Computed values

P63mc GaN(11-20) on Cmcm La3TaO7(100); r2SCAN+rVV10; interfacial work of separation 1.29 J/m2; shortest interfacial contact distance 1.91 Å; interfacial dipole 3.18 eV
TlMgVCl6 (C2/c); r2SCAN+U+rVV10; n(Tl 6s) per atom summed over filled states 2.0; centre of gravity of the occupied Tl 6s states with respect to the top of the valence band -3.06 eV; n(Tl 6p) per atom summed over filled states 0.7; n(V 3d) per atom summed over filled states 3.4; centre of gravity of the occupied V 3d states with respect to the top of the valence band -1.89 eV; n(Cl 3p) per atom summed over filled states 5.5
Bi1.5Ru0.5Te3 (R-3m), random alloy; r2SCAN+rVV10; ⟨d$_{NN}$(Bi–Te)⟩ 3.15 Å; ⟨d$_{NN}$(Ru–Te)⟩ 2.73 Å
C$_{12}$H$_{12}$BN$_8$Tl (P$\bar{1}$, #2); r2SCAN+rVV10; elastic constant C$_{24}$ -1.1 GPa; elastic constant C$_{25}$ -1.8 GPa; elastic constant C$_{26}$ -0.1 GPa; elastic constant C$_{34}$ -1.1 GPa; elastic constant C$_{35}$ 3.6 GPa; elastic constant C$_{36}$ -2.3 GPa
Y$_3$Au$_3$Ga$_8$ (C2/m, #12); DFT-r2SCAN; Bader volume averaged over Y sites 15.9 Å^3; Bader volume averaged over Au sites 25.2 Å^3; Bader volume averaged over Ga sites 17.8 Å^3
SrInGe (C2/m, #12); DFT-r2SCAN; incompressibility 44 GPa
CsCl-type YIr; BEEF-vdW, with its ensemble's spread; formation enthalpy -0.84 eV/atom [experiment: formation enthalpy -132 kJ/mol, or -0.683 eV/atom (powder, direct synthesis calorimetry at 1473 K)]
CrMo31O48 (R3); r2SCAN+U; mass density 6.59 g/cm^3; formation energy ΔE$_{cp}$ relative to the most competing phases 3 meV/atom
NdZnPO (R$\bar{3}$m, #166), calculated at 300 K; DFT-r2SCAN; third-order anharmonic force in classically sampled thermal configurations as a percent of the harmonic force 18; 100 × τ$_{4ph}$⁻¹/τ$_{total}$⁻¹ for heat-carrying modes 6; percentage of κ$_{lat}$ carried by phonon coherences 1
Ca$_4$Ni$_3$Zn (Pmm2, #25); DFT-r2SCAN; plasma frequency ω$_p$ 3.07 eV; RMS Fermi velocity 3.73 ×10⁵ m/s; electrical resistivity times electron MFP 22.0 ×10⁻¹⁶ Ω m²; plasma frequency along the direction where it is lowest 1.94 eV; maximum plasma frequency 3.76 eV; ρ × λ (best axis) 13.1 ×10⁻¹⁶ Ω m²
Ag$_2$CdO$_4$ (I4$_1$/a, #88), O self-interstitial; r2SCAN with HSE06 band edges; no. of unpaired electrons for defect charge +1 1; no. of unpaired electrons for defect charge 0 0.00
PdPtS$_2$ (Pmmm, #47); HSE06 + SOC; Seebeck tensor component S$_{aa}$ at 600 K without doping -95 μV/K; Seebeck tensor component S$_{aa}$ at 900 K without doping -1 μV/K; undoped thermopower at 600 K with ∇T along b -290 μV/K; undoped thermopower at 900 K with ∇T along b -242 μV/K; undoped thermopower at 600 K with ∇T along c -260 μV/K; undoped thermopower at 900 K with ∇T along c -193 μV/K
NiRhIr6 (P4/mmm); DFT-r2SCAN; theoretical energy gap 0.00 eV
La$_5$AgIn$_4$ (P4/mmm, #123); DFT-r2SCAN (remark: metallic, and in good metals electrons carry most of the heat); B/G 2.29; longitudinal acoustic velocity 3.40 km/s; shear-wave speed c$_s$ 1.79 km/s; average elastic wave velocity v$_m$ 2.00 km/s; Debye temperature θ$_D$ 191 K; minimum lattice contribution to the thermal conductivity 0.40 W/(m·K)
BaPdSeO$_6$ (P312, #149); DFT-r2SCAN; bandgap pressure coefficient α$_P$ 27.0 meV/GPa; theoretical hydrostatic deformation potential of the gap (dE_g/dlnV) -2.83 eV; theoretical hydrostatic deformation potential of the lowest direct gap (dE/d ln V) -2.84 eV; bulk modulus of elasticity 105 GPa
TlInSn$_2$Br$_6$ (R3, #146); r2SCAN+rVV10; Bader volume averaged over Tl sites 33.4 Å^3; Bader volume averaged over In sites 33.1 Å^3; Bader volume averaged over Sn sites 26.1 Å^3; Bader volume averaged over Br sites 37.0 Å^3
GeV$_2$O$_6$ (P$\bar{1}$, #2), calculated at 600 K; r2SCAN+U; median speed of the phonons responsible for heat conduction along the hardest heat-flow direction 2.3 km/s; median lifetime of heat-carrying phonons along the direction of lowest thermal conductivity 2.7 ps
Sb$_6$O$_{13}$ (Imm2, #44); DFT-HSE06; theoretical energy gap 3.22 eV
SrBe$_{13}$(1 1 0) surface (Fm$\bar{3}$c, #226), Be-terminated, with 2 Be beneath; DFT-r2SCAN; surface energy γ 2.09 J/m2
Sr2Eu(PO4)2 (R-3m); DFT-r2SCAN; size of the Eu NMR quadrupolar coupling C$_Q$ 501 MHz; position of the highest-frequency peak in the europium NQR spectrum 150 MHz; V$_{zz}$ at the P nucleus -0.92 ×10²¹ V/m²; η$_Q$(P) 0.00
Sc3RhNi2Si2Ge (Pm); DFT-PBEsol; formation enthalpy -0.95 eV/atom
R3m RbIO3(11-20) on R3c BiAlO3(11-20); r2SCAN+rVV10 with HSE06 band edges; valence band offset (film relative to the substrate) -0.40 eV
K$_3$CmF$_8$ (I4/mmm, #139); DFT-r2SCAN; effective mass of electrons 18.00 mₑ
Hf2CN (P4/mmm); DFT-r2SCAN; 5d-projected local density of states at the Fermi level per eV per hafnium atom 0.29; 2p-projected local density of states at the Fermi level per eV per carbon atom 0.12; 2p-projected local density of states at the Fermi level per eV per nitrogen atom 0.087